DFT-r2SCAN run on KHg2F7 (Cmmm) finished: bare plasma frequency ω_pl = 2.67 eV, v_F,rms = 4.13 ×10⁵ m/s, ρ·λ = 30.1 ×10⁻¹⁶ Ω m², minimum unscreened plasma frequency = 0.99 eV, largest principal value of ω_p = 3.99 eV, electrical resistivity times electron mean free path (ρ·λ) for transport along the best axis = 15.2 ×10⁻¹⁶ Ω m²
DFT-r2SCAN run on tetragonal Rh₂CoSc₃ (No. 123) finished: optical dielectric constant (real part, 633 nm) = -2.6, imaginary permittivity ε″ at 633 nm = 12
DD-RSH-CAM with spin-orbit coupling run on Hg3Te2Br2 (I213) finished: computed DD-RSH-CAM minimum direct gap minus fundamental gap = 0.00 eV
r²SCAN+rVV10 run on triclinic NaRbSiS₃ (No. 2) finished: Na quadrupolar coupling constant C_Q (absolute value) = 0.742 MHz, frequency of the uppermost Na NQR line = 0.418 MHz, V_zz(Si) = -3.46 ×10²¹ V/m², quadrupole asymmetry parameter for silicon = 0.87
r²SCAN+U run on monoclinic V₅O₁₂ (No. 5) finished: N_v at room temperature = 5.8e+20 per cm³, ΔE to next VB (same spin) = 1.39 eV, magnitude of the VBM offset between spin channels = 1.39 eV
DFT-r2SCAN run on orthorhombic CdLi₂SiO₄(110) (No. 31), Cd-terminated, with O beneath finished: change in distance of the outermost Cd atoms from the slab midplane on relaxation = -0.29 Å
r²SCAN and r²SCAN+rVV10 run on InGeTe3 (P-31m) finished: highest longitudinal-optic (LO) polar mode frequency = 241 1/cm
DFT-HSE06 run on cubic NiAu (No. 221) finished: density of states N(E) averaged over approximately E_F ± 0.2 eV = 0.691 states/eV per atom, average Fermi velocity = 4.247 10⁵ m/s
DFT-r2SCAN run on monoclinic Zr₂CdNaF₁₁ (No. 12) finished: E(VB) − E(VB−1) = 0.21 eV
DFT-r2SCAN run on CoSeS (Pmn21) finished: average volume per atom = 15.9 Å³/atom
PET-OMat-S (machine-learned potential) run on tetragonal Fe₄WNbTi₆ (No. 139) (remark: without LO-TO splitting) finished: highest-frequency Γ mode without LO–TO splitting = 339 1/cm
r²SCAN with HSE06 band edges run on monoclinic ZnCu₂SiTeS₃ (No. 8), silicon vacancy (V_Si) (remark: further charges may be stable) finished: (+2/+1) thermodynamic transition level above the valence band edge = 0.27 eV, (+2/+1) thermodynamic transition level below the conduction band edge = 1.57 eV
DFT-r2SCAN run on hexagonal Co₃YB₂ (No. 191) finished: average volume per atom = 10.8 Å³/atom [measured: volume 11.01 Å³/atom (diffraction)]
DFT-r2SCAN run on tetragonal AlPd₁₄V (No. 123) finished: magnetic moment at the V site = 1.56 Bohr magnetons
r²SCAN+rVV10 shifted to the HSE06 gap run on rhombohedral VAg₃Se₃S (No. 160) finished: refractive index perpendicular to the c axis at 589 nm = 3.26, refractive index for 589 nm light polarised parallel to the c-axis = 3.25
DFT-r2SCAN run on cubic calcium difluoride (No. 225), 600 K finished: phonon thermal conductivity = 5.1 W m⁻¹ K⁻¹, lattice thermal conductivity κ_l in the absence of isotopic disorder = 5.2 W m⁻¹ K⁻¹, phonon thermal conductivity κ_ph in grains of size 100 nm = 4.5 W m⁻¹ K⁻¹, thermal diffusivity α (lattice only) = 1.7 mm²/s, isochoric heat capacity Cv = 2.98 MJ/(m³ K), heat-capacity-weighted relative anharmonic linewidth (% of phonon frequency) = 6.2
DFT-r2SCAN run on orthorhombic cobalt(III) oxyfluoride (No. 31) finished: net magnetization = 0.00 Bohr magnetons per atom
r²SCAN shifted to the HSE06 gap with spin–orbit coupling run on CsBiMgBr6 (P312) finished: refractive index perpendicular to the c axis at 589 nm = 2.05, refractive index for 589 nm light polarised parallel to the c-axis = 1.98
DFT-r2SCAN run on orthorhombic InRu₆Zr₅ (No. 71) finished: density of states at the Fermi level = 0.20 per eV per atom
DFT-PBEsol run on rhombohedral Al₃Cu₃Ru (No. 160), -1% [112̄0] uniaxial strain finished: average volume per atom = 13.2 Å³/atom
r²SCAN+rVV10 run on WSi₂N₄ monolayer supported on Zr (101̄0) (remark: the sheet didn't stay whole) finished: W_ad (unrelaxed) = 1.020 J m-2, monolayer–substrate separation = 2.59 Å, contact work function = 3.842 eV, vacuum level shift on adding the 2D layer = -0.609 eV
DFT-r2SCAN run on orthorhombic Cr₂CdSe₃S (No. 44) finished: effective mass of electrons along the crystallographic a axis = 0.53 m_e, effective electron mass in the b direction = 0.62 m_e, c-axis electron effective mass = 0.75 m_e
rev-vdW-DF2 run on orthorhombic ZrHI₃ (No. 46) finished: net magnetization = 0.00 Bohr magnetons per atom
DFT-r2SCAN run on orthorhombic ZnNa₂S₂ (No. 72) finished: c-axis electron effective mass = 0.27 m_e, effective mass of electrons along the crystallographic a axis = 0.28 m_e, effective electron mass in the b direction = 0.30 m_e